Computed values

1. diamond (C), free holes: HSE06+SOC Seebeck coefficient at 600 K and a carrier concentration of 1e+18 cm⁻³ 615 μV/K, Seebeck coefficient at 600 K and a carrier concentration of 1e+19 cm⁻³ 417 μV/K, Seebeck coefficient at 600 K and a carrier concentration of 1e+20 cm⁻³ 225 μV/K, Seebeck coefficient at 600 K and a carrier concentration of 1e+21 cm⁻³ 73 μV/K
2. Ba$_{2}$MgAs$_{2}$ [Cmc2$_{1}$, no. 36]: r2SCAN and r2SCAN+rVV10 (remark: signs depend on the cell's orientation) electro-optic tensor element r$_{33}$ -3.63 pm/V, electro-optic tensor element r$_{23}$ 2.06 pm/V, electro-optic tensor element r$_{42}$ 1.92 pm/V, electro-optic tensor element r$_{13}$ 1.46 pm/V, electro-optic tensor element r$_{51}$ 1.14 pm/V
3. AuSiP [R3m, no. 160]: HSE06+SOC undoped Seebeck coefficient at 900 K -386 μV/K
4. Fr$_{2}$CrI$_{4}$ [I4/mmm, no. 139]: r²SCAN Curie point temperature 320 K, magnetic transition temperature (MFA) 671 K, paramagnetic Curie temperature θ$_{p}$ 671 K, magnon energy bandwidth 169 meV
5. Ti$_{2}$PtGa$_{2}$ [P4/mbm, no. 127]: r²SCAN Ga NQCC (absolute value) 12.7 MHz, highest Ga NQR frequency 6.51 MHz
6. Sr$_{4}$As$_{2}$O(001) with a RhSi(100) overlayer: r2SCAN+rVV10 d$_{min}$ (film–substrate) 2.70 Å, interface dipole potential step ΔV 1.84 eV
7. Lu$_{3}$Al$_{5}$O$_{12}$ garnet: r²SCAN elastic constant C$_{11}$ 343 GPa, elastic constant C$_{12}$ 120 GPa, elastic constant C$_{44}$ 119 GPa [measured: C11 342 GPa, C12 112 GPa, C44 115 GPa]
8. Ga$_{2}$SiSe [I-42d, no. 122]: r2SCAN+SOC intrinsic σ/τ at 600 K 2.8e-05 ×10¹⁸ per Ω m s, intrinsic σ/τ at 900 K 0.0044 ×10¹⁸ per Ω m s
9. PbFCl-type NdSeF: HISS magnetic moment per atom 1.0 Bohr magnetons per atom
10. AuSn$_{4}$(010) with a PtCoO$_{2}$(11-20) overlayer: r2SCAN+rVV10 work of separation W$_{sep}$ 1.79 J m-2, d$_{min}$ (film–substrate) 2.17 Å, contact potential across the interface 0.49 eV
11. Ge$_{2}$BiTaO$_{6}$ [P1, no. 1]: rev-vdW-DF2 (remark: doubtful: the cells may differ in a second way, such as a distortion that only some of them made, so their differences needn't come from the stated change) V/N 17 Å³ per atom
12. Cu$_{5}$P [Cmmm, no. 65]: r²SCAN shear modulus of elasticity 50.8 GPa, modulus of elasticity in tension 137 GPa, Poisson's ratio σ 0.35, D$_{calc}$ 8.29 g/cm^3, bulk modulus B 155 GPa, A^U 0.34
13. K4Mo5O15(SeO3)2·2H2O [C2]: HSE06 calculated band gap 4.1 eV
14. Mg$_{2}$Sc$_{2}$Ag$_{3}$Zn [P-4m2, no. 115]: PBEsol lowest optical phonon frequency at Γ (imaginary shown as negative) 47.53 cm-1, phonon-limited in-plane resistivity ρ$_{ab}$ at 300 K 18.63 uOhm cm, 300 K lattice-scattering resistivity along c 18.45 uOhm cm, electron-phonon coupling constant λ 0.349, electron mean free path at 300 K 6.717 nm
15. NiCoSe$_{4}$ [P2$_{1}$/c, no. 14]: r²SCAN spontaneous magnetization 0.11 T, spin polarisation at the Fermi level 100 %
16. Fe$_{2}$ScCl$_{8}$ [Cm, no. 8]: HSE06 calculated band gap 1.6 eV
17. HfZrTiAlN [Pmma], 2 + 2 superlattice: HISS calculated band gap 0.0 eV
18. DyS2 [P4/nmm]: r²SCAN CIELAB lightness L* 72, a* (CIELAB colour) 7, b* coordinate in CIELAB colour space 45, C*$_{ab}$ 45
19. BiAs2S4 [P1]: r2SCAN+rVV10 shear modulus of elasticity 12 GPa, modulus of elasticity in tension 31 GPa
20. DyAlO$_{3}$ [Pnma, no. 62], free holes: r2SCAN+SOC (PF/τ)_max (300 K) 17 ×10¹⁰ W/(m K² s), (PF/τ)_max (600 K) 28 ×10¹⁰ W/(m K² s), (PF/τ)_max (900 K) 30 ×10¹⁰ W/(m K² s)
21. Sc$_{2}$ZrSb$_{3}$ [I4/mmm, no. 139]: r2SCAN+rVV10 real part of the relative permittivity at 633 nm 9.3, imaginary part of the relative permittivity at 633 nm 14
22. VCoIr [P6$_{3}$/mmc, no. 194]: r2SCAN+SOC anisotropy constant K 14.8 MJ/m³, magnetic anisotropy energy (MAE) 1.7 meV per magnetic atom
23. RbTl$_{2}$Cu$_{2}$F$_{7}$ [I4/mmm, no. 139]: r²SCAN magnetic moment per atom 0.0 Bohr magnetons per atom
24. ZrNbC$_{2}$ [R-3m, no. 166]: r²SCAN N(E$_{F}$) 0.31 per eV per atom